What is the ionization potential of sodium (Na)? It is 496 kJ/mol. The ionization potential of the magnesium (Mg) atom is 738 kJ/mol. For aluminum (Al), the ionization potential is 578 kJ/mol. The measured ionization potential of silicon (Si) is 787 kJ/mol. The ionization potential of the phosphorus (P) atom is 1012 kJ/mol. Tables give the ionization potential of sulfur (S) as 1000 kJ/mol.